| Compound | Symmetry | System | Theory | Remark | Result | experiment |
|---|---|---|---|---|---|---|
| Zr₂NbTe₄ | C2/m, monoclinic | - | r2SCAN+rVV10 | - | states at the Fermi level 0.38 per eV per atom | - |
| TiMoS₂Te₂ | P-6m2, hexagonal | - | rVV10 | - | lowest optical phonon at the zone centre (negative if imaginary) 29.88 cm⁻¹ | - |
| trirutile zinc tantalate | - | - | revPBE | - | volume 12.0 Å³ per atom | ZnTa2O6 (Pbcn): volume 11.32 Å³/atom (diffraction) |
| Hf2Ga2Al | P4/mbm | Ti substituting for Hf, 1 in 16 | MS-PBEl | - | density of states within about 0.4 eV of the Fermi level 0.459 states/eV per atom | - |
| BaAuO2 | P63/mmc | +3.38% shear strain between [0001] and [11-20] | GGA-PBEsol | - | density of states within about 0.2 eV of the Fermi level 1.453 states/eV per atom; energy relative to the unstrained cell 0.520 meV/atom; shear stress 0.218 GPa | - |
| SrCaLa₁₄ | P4/mmm, tetragonal | - | r2SCAN meta-GGA | - | magnetic moment 0.00 μB per atom | - |
| Co₃Pt | P-6m2, hexagonal | - | GGA-PBEsol | - | density 13.02 g/cm³; mean distance to the nearest neighbour 2.462 Å; lattice constant a 2.594 Å; lattice constant c 8.140 Å; mean distance from the Pt site to its 12 nearest neighbours 2.616 Å | - |
| Al₂Si₄O₁₀(O₂) | P-1, triclinic | at 600 K | r2SCAN+rVV10 | - | cubic forces at classical thermal displacements percent of harmonic 18; four phonon percent of heat carrying phonons scattering 16; tunnelling percent of conductivity 9 | - |
| Zr₅Pb₃Se | P6₃/mcm, hexagonal | - | r2SCAN meta-GGA | - | field gradient Vzz (Pb) 25.6 ×10²¹ V/m²; field gradient's asymmetry (Pb) 0.53; field gradient Vzz (Se) -6.98 ×10²¹ V/m²; field gradient's asymmetry (Se) 0.00 | - |
| Nb₂SbS₂ | P2₁/m, monoclinic | - | r2SCAN meta-GGA | - | magnetic moment 0.00 μB per atom | - |
| InMoO₄(O₂) | C2/c, monoclinic | - | r2SCAN+rVV10 | the magnetic order is undecided | magnetic moment 0.00 μB per atom | - |
| Mg₃ZnGa | C2/m, monoclinic | - | r2SCAN meta-GGA | - | interband ε2 (0.5 eV) 99; interband ε2 (0.75 eV) 52; interband ε2 (1 eV) 35; interband ε2 (1.25 eV) 27; interband ε2 (1.5 eV) 32; interband ε2 (2 eV) 35 | - |